First-principles data

V<sub>4</sub>O<sub>3</sub>F<sub>9</sub> (P1) by HSE06 -> electronic dielectric constant 3.17, real part of the refractive index 1.78, birefringence magnitude 0.319, optical reflectivity at photon energies below E<sub>g</sub> 0.079, α<sub>e</sub> 20.2 Å³ per formula unit
wurtzite GaN by RPBE -> cell length a 3.244 Å, c-axis length 5.282 Å [experiment: a = 3.189, c = 5.186 Å (hexagonal)]
FeTi<sub>3</sub>(PO<sub>4</sub>)<sub>6</sub> (R3) by r²SCAN+U -> bulk modulus divided by modulus of rigidity 1.13, longitudinal sound velocity 6.07 km/s, S-wave velocity V<sub>S</sub> 3.87 km/s, mean sound velocity v<sub>m</sub> 4.25 km/s, Debye temperature 530 K, κ<sub>ph</sub>,min 1.3 W/(m K)
Cs2MgPbAsP (Pmm2) by WC -> average DOS within approximately ±0.4 eV of the Fermi level 0.216 states/eV per atom
K4P3 (Cmcm) by r²SCAN -> magnetization M 0.00 μ_B/atom
1T-Nb<sub>2</sub>CS<sub>2</sub> by r²SCAN -> room-temperature resistivity 91.0 uOhm cm
Ta<sub>3</sub>C<sub>2</sub> (R-3m) by PBEsol with spin–orbit coupling -> T<sub>c</sub> assuming an effective Coulomb repulsion μ* of 0.10 0.42 K, T<sub>c</sub> assuming an effective Coulomb repulsion μ* of 0.16 0.00 K
BaGdCl<sub>5</sub> (C2/c) by r²SCAN+rVV10 -> mean Gd spin magnetic moment including the spin polarization it induces 7 Bohr magnetons
LaCuSi2 (Cmcm) by r²SCAN -> hyperbolic window width 0.00 eV, interband ε<sub>2</sub> averaged over 800–2500 nm 36
SiGe (P3m1) by HSE06 -> cell length a 3.919 Å, c-axis length 12.85 Å, density ρ 3.914 g/cm^3, mean NN distance 2.386 Å
Th<sub>2</sub>N<sub>2</sub>S (P-3m1), at 300 K by r²SCAN -> phonon frequency at 50% of cumulative κ<sub>lat</sub> (grain size 100 nm) 83 cm⁻¹, phonon frequency at 90% of cumulative κ<sub>lat</sub> (grain size 100 nm) 172 cm⁻¹
Ra<sub>2</sub>YCu<sub>2</sub>CoO<sub>7</sub> (Pmmm) by r²SCAN+U -> energy above hull (E<sub>hull</sub>) 41 meV atom⁻¹, density ρ 7.64 g/cm^3, formation energy with SOC -2.100 eV/atom
CuPtIrS<sub>4</sub> (Imma) by r²SCAN shifted to the HSE06 gap -> computed optical absorption onset relative to E<sub>g</sub> 0.19 eV, direct absorption onset at α = 10 μm⁻¹ 1.40 eV, direct absorption coefficient at 589 nm 20 per μm, limiting efficiency of a 0.5-micrometre-thick solar cell based on the direct absorption spectrum 25.4 %
PdPtCu<sub>2</sub> (P4/mmm) by r²SCAN -> electric field gradient asymmetry η at the palladium nucleus 0.00, copper electric field gradient (V<sub>zz</sub>) -0.45 ×10²¹ V/m²
C<sub>10</sub>H<sub>8</sub>Cl<sub>2</sub>I<sub>2</sub>N<sub>2</sub>Pt (C2/c) by r²SCAN+rVV10 -> C 2p orbital occupancy per atom 2.8, mean energy of the filled carbon 2p states measured from the valence band edge -5.61 eV, I 5p orbital occupancy per atom 4.9, mean energy of the filled iodine 5p states measured from the valence band edge -1.98 eV, Cl 3p orbital occupancy per atom 5.5, mean energy of the filled chlorine 3p states measured from the valence band edge -2.38 eV
YbMn<sub>4</sub>Al<sub>8</sub> (I4/mmm) by r²SCAN -> Yb 5d contribution to N(E<sub>F</sub>) in states per eV per Yb atom 0.33, Yb 4f contribution to N(E<sub>F</sub>) in states per eV per Yb atom 1.54, Mn 3d contribution to N(E<sub>F</sub>) in states per eV per Mn atom 0.79, Al 3p contribution to N(E<sub>F</sub>) in states per eV per Al atom 0.20
USiS (P4/nmm), neutral missing sulfur atom (v<sub>S</sub>), 24-atom cell by PBEsol+D4 -> average DOS within approximately ±0.4 eV of the Fermi level 1.740 states/eV per atom, spin polarisation near the Fermi level 52.52 %, net magnetic moment of the simulation cell (spin only) 14.43 Bohr magnetons, largest atomic spin magnetic moment 1.578 Bohr magnetons
PdAl<sub>2</sub> (Fm-3m), at 300 K by r²SCAN -> third-order force as a percentage of the second-order force for classical thermal displacements 21, percentage contribution of four-phonon processes to the scattering of heat-carrying phonons 11, wave-like tunneling share of κ<sub>L</sub> in percent 2
Sc<sub>2</sub>Zn<sub>3</sub> (Cmcm) by r²SCAN -> elastic modulus c<sub>44</sub> 68.7 GPa, elastic modulus c<sub>55</sub> 61.5 GPa, elastic modulus c<sub>66</sub> 36.7 GPa
Cu<sub>4</sub>GaAl (C2/m) by r²SCAN -> mean Cu Bader volume 13.3 Å3, mean Ga Bader volume 13.7 Å3, mean Al Bader volume 7.2 Å3
Fe<sub>2</sub>IrGe (F-43m) by r²SCAN -> imaginary part of the interband dielectric function at 3 eV 9.9, imaginary part of the interband dielectric function at 5 eV 11
U2ScB6C3 (P6/mmm) by r²SCAN -> scandium electric field gradient (V<sub>zz</sub>) 0.32 ×10²¹ V/m², electric field gradient asymmetry η at the scandium nucleus 0.80, size of the Sc NMR quadrupolar coupling C<sub>Q</sub> 1.70 MHz, Sc NQR frequency ν<sub>NQR</sub> (highest line) 0.339 MHz, boron electric field gradient (V<sub>zz</sub>) 1.03 ×10²¹ V/m², electric field gradient asymmetry η at the boron nucleus 0.76
CsPuO<sub>2</sub>(CO<sub>3</sub>) (P6<sub>3</sub>/mmc) by r²SCAN -> separation of the two highest valence bands in the VBM spin channel 0.00 eV
LiFe4N4 (P-4) by r²SCAN+DMFT at 600 K with a fixed double counting, paramagnetic -> paramagnetic DMFT band gap 0.0 eV, largest DMFT instantaneous local moment m<sub>inst</sub> along the spin quantisation axis 2.09 Bohr magnetons, largest long-time local moment (z component, paramagnetic DMFT) 0.81 Bohr magnetons
CuGeON (Pmc2<sub>1</sub>) by r²SCAN with spin–orbit coupling (remark: The undoped crystal's own electrons and holes change the coefficient by 10 μV/K or more up to 10¹⁸ per cm³ at 900 K, and the second set's often at heavier doping and lower temperature too. Those values hang on the gap, and on giving electrons and holes the same relaxation time. r2SCAN usually makes a gap too narrow. HSE06 gives these bands a gap of 2.30 eV) -> intrinsic σ/τ at 600 K 6.9e-05 ×10¹⁸ per Ω m s, intrinsic σ/τ at 900 K 0.0052 ×10¹⁸ per Ω m s
Ni<sub>2</sub>Pt (Cmcm) by r²SCAN -> electronic DOS at the Fermi energy 1.16 per eV per atom
BaGaPO (P3m1), at 300 K by r²SCAN -> κ<sub>L</sub> ∥ a (within one 100 nm grain) 4.1 W/(m K), b-axis κ<sub>ph</sub> within one 100 nm crystallite 4.1 W/(m K), c-axis lattice thermal conductivity of a single 100 nm grain 2.1 W/(m K)
Pb<sub>2</sub>Ti<sub>4</sub>O<sub>9</sub>F<sub>2</sub> (C2/m), (1 1 0) face by r²SCAN+rVV10 -> surface energy per unit area 0.83 J m⁻²
MoP<sub>2</sub> (Cmc2<sub>1</sub>), -1% uniaxial strain along [100] by HSE06 -> frequency of the lowest Γ-point optical mode (negative values denote imaginary frequencies) 225.8 cm⁻¹
TiZnAl<sub>2</sub> (P4/mmm), (2 1 2) face by r²SCAN+rVV10 -> workfunction 4.33 eV
beta-HgO<sub>2</sub> by HSE06 -> magnetization M 0.00 μ_B/atom
C<sub>9</sub>H<sub>8</sub>ClNO<sub>3</sub> (P-1), at 3 GPa by rVV10 -> V/N 9.0 Å^3/atom [experiment: C9H8ClNO3 (P-1) at ambient pressure: volume 10.76 Å³/atom (120 K, diffraction)]